Computed values

Within GGA-PBE, Sc2W3C5 (P63/mmc) is found to have a bulk modulus of 278 GPa.

Within r2SCAN meta-GGA, orthorhombic Ca2 Ga2 O5 (#46) is found to have a density of 4.58 g/cm³, an energy above competing phases of 9 meV/atom and a cohesive energy of 5.30 eV/atom.

Within rev-vdW-DF2, LaCu2Si2 (I4/mmm) is found to have a volume of 17.0 Å³/atom.

rock salt SrS ((001) plane strained biaxially by +3.6%, remaining dimensions unchanged) was studied in GGA-PBE, where its hole mass (harmonic mean over directions) equals 0.547 m_e.

rhombohedral Al2 Mo3 Ti3 (#155) was studied in r2SCAN meta-GGA (remark: without LO-TO splitting), where its top optical phonon equals 337 cm-1.

Within r2SCAN meta-GGA, orthorhombic Bi1 Ca2 O6 V1 (#36) is found to have a computed band gap of 3.25 eV.

rhombohedral Ba4 Mn3 O12 Sn1 (#166) was studied in r2SCAN+U, where its volume equals 13.3 Å³/atom.

trigonal I6 Li2 Tc1 (#162) was studied in r2SCAN+rVV10, where its energy of formation equals -0.74 eV/atom.

Within band alignment in G0W0 (on r2SCAN's bands), rhombohedral Ag1 O3 Ta1 (10-14) (#167) is found to have a surface ionisation energy by G0W0 of 7.29 eV and a surface electron affinity by G0W0 at the most stable face of 3.66 eV.

trigonal ordered Sc0.5Al0.5N (#156) was studied in GGA-PBEsol (remark: doubtful), where its mean electron mass equals 0.81 m_e.

Within AM05, tetragonal Al1 Ni1 Ru1 Ta1 (#99) is found to have a volume of 13.7 Å³/atom.

Within r2SCAN+rVV10, tetragonal Br2 Cu1 Tl1 (#122) is found to have a density of 6.64 g/cm³ and a cohesive energy of 2.98 eV/atom.

AlB2P2As (I-4m2) was studied in GGA-PBEsol, where its elastic constant C13 equals 74.36 GPa, its elastic constant C33 equals 248.0 GPa, its elastic constant C44 equals 99.13 GPa, its Poisson's ratio (Hill average) equals 0.212, its Vickers hardness (empirical estimate) equals 13.30 GPa and its longitudinal speed of sound in a polycrystal equals 8.390 km/s.

Within GGA-PBEsol, Cd1 Te1 is found to have a mean lattice thermal conductivity at 300 K of 6.212 W/(m K) and a mean lattice thermal conductivity at 300 K with a single isotope of each element of 6.363 W/(m K). In experiments on Cd1 Te1 (F-43m), the thermal conductivity is 6.28 W/(m K).

trigonal ordered Mg0.25Zn0.75O (#156) was studied in r2SCAN meta-GGA, where its lowest optical phonon at the zone centre (negative if imaginary) equals 74.22 cm⁻¹.

Within PET-OMAD, anharmonic (SCPH), on a structure that the potential relaxed and DFT didn't, trigonal O2 Se1 Y2 (#164) (temperature: 300) is found to have a lowest static frequency in the superlattice at 300 K by SCPH in a learned potential of 43 cm⁻¹, a static frequency of the softest mode that doubles the cell at 300 K by SCPH in a learned potential of 75 cm⁻¹, an anharmonicity σ at 300 K by SCPH in a learned potential of 0.21, a vibrational free energy at 300 K by SCPH in a learned potential of 12.3 meV per atom and a temperature from which it is stable by SCPH in a learned potential of 0.0 K.

CsCl-type CaPd was studied in GGA-PBE, where its elastic Debye temperature equals 231.8 K.

hexagonal Hf1 N4 Nb2 Zr1 (#187) was studied in PET-OMAD-S (machine-learned potential), where its bulk modulus equals 262 GPa.

rock-salt SrO (Fm-3m) (at 12 GPa) was studied in GGA-PBEsol, where its Poisson's ratio (Hill average) equals 0.288, its longitudinal speed of sound in a polycrystal equals 6.556 km/s, its transverse speed of sound in a polycrystal equals 3.576 km/s and its elastic Debye temperature equals 478.5 K. In experiments on SrO (Fm-3m) at ambient pressure, the Poisson's ratio is 0.235 (isotropic average of measured elastic constants). In experiments on SrO (rock salt, Fm-3m) at ambient pressure, the longitudinal speed of sound is 5.674 km/s (single crystal, 300 K, Hill average from single-crystal constants, ultrasonic pulse), the transverse speed of sound is 3.43 km/s (single crystal, 300 K, Hill average from single-crystal constants, ultrasonic pulse) and the Debye temperature is 437.8 K (298 K, from elastic constants, Hill average of single-crystal elastic constants, ultrasonic pulse).

orthorhombic Cr1 H2 (#62) was studied in r2SCAN meta-GGA, where its net moment equals 0.00 μB/atom.

tetragonal ordered Ge0.25Si0.75 (#115) was studied in GGA-PBE, where its volume equals 21.3 Å³/atom.

cubic Co2 In1 Zr1 (#225) was studied in r2SCAN meta-GGA, where its largest atomic moment equals 1.46 μB, its magnetisation equals 0.00 T, its size of the spin polarisation at Fermi level equals 0.0 % and its lead of parallel spins over the best other order equals -115 meV per magnetic atom.

tetragonal Cu1 Nb2 Ru1 (#123) was studied in PW91, where its volume equals 15.8 Å³/atom.

orthorhombic Be2 Mg1 N2 (#70) was studied in GGA-PBE, where its density equals 2.93 g/cm³, its energy above competing phases equals 103 meV/atom and its cohesive energy equals 4.83 eV/atom.